| crystal | symmetry | case | theory | remark | result | observed |
|---|---|---|---|---|---|---|
| Lu2Mg3Co2 | Cmmm, No. 65 | - | r²SCAN | - | mass density 6.09 g/cm^3; ΔE vs. competing phases 27 meV/atom; energy of cohesion 3.43 eV per atom; DOS(EF) 0.45 per eV per atom | - |
| cubic tantalum monocarbide | - | +2.4% uniaxial strain along [001] | r²SCAN | - | mean atomic volume 11.3 A^3/atom | unstrained TaC (Fm-3m): volume = 11.04 Å³/atom (diffraction) |
| vanadium phosphide (VP) | P-6m2, No. 187 | - | phonons alone in r2SCAN, at 300 K | - | r2SCAN electron mean free path at room temperature 13.3 nm | - |
| fluorite-type purple gold | - | - | GGA-PBE | - | mean atomic volume 18.8 A^3/atom | volume = 18.00 Å³/atom (diffraction) |
| Y5Mg3 | P4/mmm | - | GGA-PBE | - | mass density 3.72 g/cm^3; energy of cohesion 3.25 eV per atom; DOS(EF) 1.44 per eV per atom | - |
| Cs5Ag2F8 | Immm, No. 71 | - | GGA-PBE | - | mass density 4.22 g/cm^3; ΔE vs. competing phases 69 meV/atom; energy of cohesion 3.29 eV per atom | - |
| CuAu-ordered InGaP2 | P-4m2, No. 115 | - | rev-vdW-DF2 | - | mean atomic volume 23.2 A^3/atom | - |
| RbKCu4Si2 | P3m1, No. 156 | - | r²SCAN | - | mean atomic volume 23.5 A^3/atom | - |
| ZrGeTe3Se | C2/m, No. 12 | - | r2SCAN+rVV10 | - | mean atomic volume 29.0 A^3/atom | - |
| cesium auride (CsAu) | Pm-3m, No. 221 | - | PBE+D3(BJ) | - | orientationally averaged effective hole mass (harmonic average) 0.171 m₀ | - |
| RhO(OH) | Pca21 | - | r2SCAN+D4 | - | magnetic moment per atom 0.00 μB/atom | - |
| Na7Dy3Cl16 | P-1, No. 2 | - | r²SCAN | 4f moments left out | magnetic moment per atom 0.00 μB/atom | - |
| Cs2ZnPdF6 | Fm-3m, No. 225 | - | r²SCAN | - | mass density 5.77 g/cm^3; energy of cohesion 3.66 eV per atom | - |
| half-Heusler TiPtGe | F-43m, No. 216 | - | GGA-PBEsol | - | orientationally averaged effective hole mass (harmonic average) 0.646 m₀ | - |
| TaCo2Ag | P4/mmm, No. 123 | - | MACE-MPA-0 (machine-learned potential) | - | mean atomic volume 13.7 A^3/atom | - |
| vacancy-ordered double perovskite cesium tin(IV) chloride | - | -1% biaxial strain in the (001) plane | GLLB-SC | doubtful | orientationally averaged effective hole mass (harmonic average) 2.096 m₀ | - |
| Li2InAlS4 | I-4, No. 82 | - | HSE06 | - | calculated minimum direct energy gap 4.04 eV | - |
| GaAlP2 | P3m1, No. 156 | - | GGA-PBEsol | - | θD from elastic constants 465.7 K | - |
| LuMgCd2 | Fm-3m, No. 225 | - | r²SCAN | - | mass density 7.97 g/cm^3; ΔE vs. competing phases -47 meV/atom; energy of cohesion 2.33 eV per atom; DOS(EF) 0.31 per eV per atom | - |
| HfZrS2Se2 | P3m1, No. 156 | point defect As_S (next to 3 Zr), 1 in 8 | PBE+D3(BJ) | doubtful | total spin magnetic moment of the cell 0.310 μ_B; largest atomic spin magnetic moment 0.043 μ_B | - |
| KCuTe2 | P4/nmm, No. 129 | wavelength: 520, thickness: 10 | r2SCAN, from the optical spectrum | - | Drude plasma frequency 5.30 eV | - |
| InAl2P3 | Imm2, No. 44 | - | GFN1-xTB (tight binding) | - | mean atomic volume 23.0 A^3/atom | - |
| cubic cerium dioxide | - | at 10 GPa | LDA | - | orientationally averaged effective hole mass (harmonic average) 1.242 m₀ | - |
| KTa3Te6 | C2/m | - | optB86b-vdW | - | mean atomic volume 29.6 A^3/atom | - |
| GaAlN2 | P3m1, No. 156 | - | HSE06 | - | calculated minimum direct energy gap 4.24 eV; mass density 4.76 g/cm^3; ΔE vs. competing phases 8 meV/atom | - |
| La2Hf2N7 | C2/m, No. 12 | - | r²SCAN | - | maximum local magnetic moment 0.30 μ_B; magnetisation μ0M 0.00 T; min(E_non-FM) − EFM -11.7 meV per magnetic atom | - |
| ScAgSe2 | P-3m1, No. 164 | - | PET-OMAD-S (machine-learned potential) | - | mean κ_lat (T = 300 K) 1.000 W/(m·K); κL perpendicular to c at room temperature 1.150 W/(m·K); c-axis component of the lattice thermal conductivity tensor at room temperature 0.700 W/(m·K); κl,avg (300 K, no isotope scattering) 1.002 W/(m·K) | - |
| SrCa2SnS4 | Cm | - | r²SCAN | - | magnetic moment per atom 0.00 μB/atom | - |
| MoNiAs | P-62m, No. 189 | - | GGA-PBE | - | E_f -0.20 eV per atom | - |
| InVCl2F2 | P4/mmm | - | r2SCAN+U | - | mass density 3.64 g/cm^3; ΔE vs. competing phases 65 meV/atom | - |
| LuY2IrI3 | P21/m, No. 11 | - | r2SCAN+rVV10 | - | highest Drude plasma frequency along any direction 2.32 eV; intermediate-to-minimum plasma frequency ratio 4.2 | - |
| SrCaRh4 | F-43m, No. 216 | - | r²SCAN | - | logarithmic moment ω_log of the Eliashberg spectral function at the r2SCAN level 9.4 meV; λL (clean limit, r2SCAN) 75 nm; r2SCAN superconducting coherence length in the clean limit 6 nm; superconducting gap variation over the Fermi surface (r2SCAN) 18 %; λep⟨(ħω)²⟩ with the r²SCAN functional 244 meV² | - |